Calculated properties

r2SCAN meta-GGA gives Ag2HgGeSOTe2 (space group P1) (-1% biaxial strain in the (001) plane) (remark: doubtful: it relaxed to a cell whose proportions differ from the given one's by over 8%) a mean atomic volume of 24.1 A^3/atom.
r2SCAN meta-GGA predicts that Hf₄C₃S (space group R3̄m, rhombohedral) has a mean atomic volume of 13.8 A^3/atom.
HSE06 hybrid DFT gives KGaSiS₄ (space group I4̄, tetragonal) a mean atomic volume of 25.2 A^3/atom.
r2SCAN meta-GGA predicts that La₂Ni₂Pt₅In (space group P4/mbm, tetragonal) has a mean atomic volume of 17.9 A^3/atom.
r²SCAN+rVV10 predicts that BaCdSe₂ (space group Pnma, orthorhombic) has a mean atomic volume of 29.6 A^3/atom.
DFT (PBEsol) predicts that Cd₂MgO₃ (space group Cmc2₁, orthorhombic) has a mean atomic volume of 14.6 A^3/atom.
WC predicts that Ba2SrPbTe4 (space group P2/m) has a mean atomic volume of 38.1 A^3/atom.
r²SCAN+U gives 8H-barium manganite a mean atomic volume of 13.2 A^3/atom. When it is measured, the volume is 13.03 Å³/atom (diffraction).